Computed values

the interface of SiGe (Ge content 90.625%) with HgMgS (Hg content 12.5%) on GaAs(110) was studied in HSE06 with spin–orbit coupling (remark: this method failed a lab check: barrier for electrons), where its electron barrier from the first layer into the second equals 0.0429 eV.
Within r2SCAN, CrSi2-type NbGe₂ is found to have a permittivity at 633 nm (ε1) of 19 and a permittivity at 633 nm (ε2) of 36.
CuIn4SbF20 (space group P-1) was studied in HSE06+D3, where its calculated band gap equals 3.19 eV.
Within r2SCAN with HSE06 band edges, Hᵢ in rhombohedral YOF is found to have a transition level above valence band (+1/-1) of 3.88 eV and a transition level below conduction band (+1/-1) of 2.76 eV.
Within r2SCAN, Y2FeRh2Ir2B4 (space group Fmmm) is found to have a shear modulus of 118 GPa, a Young's modulus of 298 GPa, a Poisson ratio of 0.26, a density of 10 g/cm³, a hydrostatic bulk modulus of 205 GPa and a universal anisotropy index of 0.17.
Ba₃Ag₂Zn₂P₄ (space group P-3m1, trigonal) was studied in HSE06, where its calculated band gap equals 0.08 eV.
MnScN₂ (space group I4₁/amd, tetragonal) was studied in r2SCAN, where its volume equals 10.6 Å³ per atom.
Within r2SCAN, LaMgAuZn₂ (space group Imm2, orthorhombic) is found to have an elastic constant (C11) of 84.4 GPa, an elastic constant (C12) of 66.8 GPa, an elastic constant (C13) of 58.7 GPa, an elastic constant (C22) of 80.2 GPa, an elastic constant (C23) of 60.4 GPa and an elastic constant (C33) of 99.5 GPa.
Within r2SCAN, Li₂NiPdCd₂In₂ (space group P-4m2, tetragonal) is found to have a width of hyperbolic range of 0.00 eV and a mean interband ε2 from 800 to 2500 nm of 14.
Within r2SCAN+U, double perovskite NiMnIn₂O₆ is found to have a magnetisation of 0.56 T.
LiBe₂AlSe₄ (space group I-42m, tetragonal) was studied in r2SCAN, where its field gradient Vzz (Se) equals -16.6 ×10²¹ V/m² and its field gradient's asymmetry (Se) equals 0.30.
ordered SnSe₀.₅S₀.₅ (space group Pmc2₁, orthorhombic) was studied in r2SCAN+rVV10, where its volume equals 25.9 Å³ per atom.
Within r2SCAN with spin–orbit coupling, electrons in Li5ReN4 (space group Pmmn) is found to have a Seebeck coefficient at 900 K (doping 1e+18 per cm³) of -756 μV/K, a Seebeck coefficient at 900 K (doping 1e+19 per cm³) of -557 μV/K, a Seebeck coefficient at 900 K (doping 1e+20 per cm³) of -361 μV/K and a Seebeck coefficient at 900 K (doping 1e+21 per cm³) of -179 μV/K.
Hf₂Ni₉As (space group P4/mmm, tetragonal) was studied in r2SCAN, where its interband ε2 (3 eV) equals 19 and its interband ε2 (5 eV) equals 8.8.
GeS(1 0 3) (space group P4/nmm, tetragonal) (top layer S, then Ge and S, from the bulk band edges) was studied in HSE06, where its surface ionization energy equals 4.69 eV. In the lab, GeS (orthorhombic (GeS-type, Pnma)) shows a surface ionisation energy of 5.7 eV (photoemission).
La on Ba's site in BaV2TeO8 (space group P21/c) was studied in r2SCAN with HSE06 band edges (remark: further charges may be stable), where its unpaired electrons (charge +1) equals 0.00 and its unpaired electrons (charge 0) equals 1.
Within r2SCAN, Ni₇Al₆Si₂ (space group R-3m, rhombohedral) is found to have a shear modulus of 68 GPa and a Young's modulus of 180 GPa.
Within RPA@r2SCAN, Nb₆C₂ON₃ (space group Cm, monoclinic) is found to have an energy of mixing from Nb3CN2 and Nb3CO2 in the Amm2 structure of -52.17 meV/atom.
AgIn₅Te₈ (space group C2, monoclinic) was studied in HSE06, where its calculated least direct gap equals 0.90 eV, its calculated band gap with spin-orbit coupling equals 0.71 eV and its calculated least direct gap with spin-orbit coupling equals 0.71 eV. Measurements on AgIn5Te8 (alloy, I-42m) find a band gap of 0.99 eV (UV-vis absorption).
Al_Na in low carnegieite (NaAlSiO₄) (site 4a at 0.02 0.05 0) was studied in r2SCAN with HSE06 band edges (remark: further charges may be stable), where its zero phonon line (hole capture at charge +1) equals 4.37 eV, its relaxation energy (hole capture at charge +1) equals 2.26 eV, its mean phonon energy (hole capture at charge +1) equals 57 meV, its lower bound on the Huang Rhys factor (hole capture at charge +1) equals 39.9, its classical barrier to nonradiative capture (hole capture at charge +1) equals 0.49 eV and its emission peak if radiative (hole capture at charge +1) equals 2.10 eV.
Within PBEsol, EuSrSb2As2 (space group Pm) is found to have a density of 6.637 g/cm³, a mean distance to the nearest neighbour of 2.897 Å, a lattice constant a of 4.348 Å, a lattice constant b of 4.230 Å, a lattice constant c of 8.861 Å and a β of the conventional cell of 103.7 °.
Within r2SCAN+U, BaGdFe2O5 (space group Pmma) (remark: without LO-TO splitting) is found to have a top optical phonon of 643 cm⁻¹.
Within HSE06, NbO (space group Pm-3m) (+0.5% uniaxial strain along [111]) is found to have a lowest optical phonon at the zone centre (negative if imaginary) of 138.2 cm⁻¹.
Within PBEsol, cubic MgO₂ (-3% biaxial strain in the (001) plane, other dimensions held) is found to have a calculated band gap of 4.00 eV. Experimentally, MgO2 (Pa-3) has an optical gap of 4.41 eV (nanostructure, UV-Vis absorption).
Within r2SCAN, Sc2Mg2Cu2AgZn (space group P-4m2) is found to have a nearest neighbours (Sc–Cu) of 2.79 Å, a nearest neighbours (Sc–Zn) of 2.79 Å, a nearest neighbours (Mg–Cu) of 2.80 Å and a nearest neighbours (Mg–Ag) of 2.82 Å.
Ba₂PdCu (space group R3m, rhombohedral) was studied in r2SCAN+rVV10, where its width of hyperbolic range equals 0.00 eV and its mean interband ε2 from 800 to 2500 nm equals 17.
Within r2SCAN, ordered IrGe₀.₅Si₀.₅ (space group Pmn2₁, orthorhombic) is found to have a states at Fermi level with spin-orbit coupling of 0.52 per eV per atom.
Within r2SCAN with HSE06 band edges, Tb_Y in Y₃O₄Br (space group Cmcm, orthorhombic) (site 8f at 0 0.31 0.6, in the growth that favours it most) is found to have a formation energy with Fermi level in mid gap of 0.07 eV.
LaCoN₃ (space group P-1, triclinic) was studied in r2SCAN with spin–orbit coupling, where its valence spin splitting equals 0.00 meV, its valence spin splitting coefficient α equals 0.00 eV Å, its conduction spin splitting equals 0.00 meV and its conduction spin splitting coefficient α equals 0.00 eV Å.
Within r2SCAN, Co₂HfAl (space group Fm-3m, cubic) is found to have a log moment slope with log volume of 1.83 and a hydrostatic bulk modulus of 162 GPa.
Within r2SCAN, Ti2V4As3N3 (space group C2/c) is found to have a states at the Fermi level per eV per atom of its element (Ti 3d) of 0.55, a states at the Fermi level per eV per atom of its element (V 3d) of 0.76, a states at the Fermi level per eV per atom of its element (As 4s) of 0.013, a states at the Fermi level per eV per atom of its element (As 4p) of 0.18 and a states at the Fermi level per eV per atom of its element (N 2p) of 0.052.
Within r2SCAN, Cr₂Ni₃Pt₃ (space group Pmmm, orthorhombic) is found to have a site moments (Cr) of 2.93 μB.